First-principles data

| Crystal | Space group | Case | Method | Remark | Result | experiment |
|---|---|---|---|---|---|---|
| Ga1 Pd6 W1 | #123 | (100) in-plane biaxial strain of -2% | DFT-r2SCAN | - | lattice constant c 7.685 Å; theoretical density 12.73 g/cm^3; ⟨d_NN⟩ 2.695 Å; shortest Pd–neighbor distance in the first coordination shell 2.678 Å; maximum distance from Pd to its first-shell neighbors 2.792 Å; (100) out-of-plane strain 2.215 % | - |
| Nb1 Se2 | #194 | under uniaxial strain of -3% in the [11̄00] direction | r²SCAN+D3(BJ) | - | lattice constant c 25.07 Å; theoretical density 6.518 g/cm^3; ⟨d_NN⟩ 2.576 Å; shortest Nb–neighbor distance in the first coordination shell 2.573 Å; maximum distance from Nb to its first-shell neighbors 2.597 Å; strain averaged over the two transverse directions 0.694 % | unstrained Nb1 Se2 (2H, P63/mmc): density 6.3 g/cm³; unstrained Nb1 Se2 (4H, P63/mmc): a = 3.44, c = 25.24 Å (phase reported at Nb excess x 0.05-0.17) |
| Co2 In1 Nb2 | #127 | under uniaxial strain of +3% in the [100] direction | DFT-r2SCAN | - | lattice constant c 3.033 Å; theoretical density 9.087 g/cm^3; ⟨d_NN⟩ 2.588 Å; shortest Nb–neighbor distance in the first coordination shell 2.566 Å; maximum distance from Nb to its first-shell neighbors 2.625 Å; strain averaged over the two transverse directions -1.024 % | - |
| S1 Se1 Sn2 Te2 | #5 | - | DFT-PBEsol | doubtful | lattice constant c 4.942 Å | - |
| Ir2 Mg4 Sc3 Y1 | #38 | (010) in-plane biaxial strain of -0.75% | DFT-r2SCAN | doubtful: two programs disagree under PBEsol | lattice constant c 21.17 Å | - |
| Si1 W1 | #129 | under uniaxial strain of +2% in the [100] direction | DFT-r2SCAN | - | lattice constant c 5.549 Å; theoretical density 12.47 g/cm^3; ⟨d_NN⟩ 2.577 Å; shortest Si–neighbor distance in the first coordination shell 2.577 Å; maximum distance from Si to its first-shell neighbors 3.231 Å; strain averaged over the two transverse directions -0.584 % | - |
| Y6WO12 | R-3 | -3% biaxial strain in the (11-20) plane | DFT-r2SCAN | - | lattice constant c 9.045 Å; theoretical density 6.082 g/cm^3; ⟨d_NN⟩ 2.082 Å; shortest O–neighbor distance in the first coordination shell 1.905 Å; maximum distance from O to its first-shell neighbors 2.274 Å; (112̄0) out-of-plane strain 2.862 % | unstrained Y6WO12 (Fm-3m): density 6000 kg/m³; unstrained Y6WO12 (R-3): a = 9.751, c = 9.309 Å (diffraction) |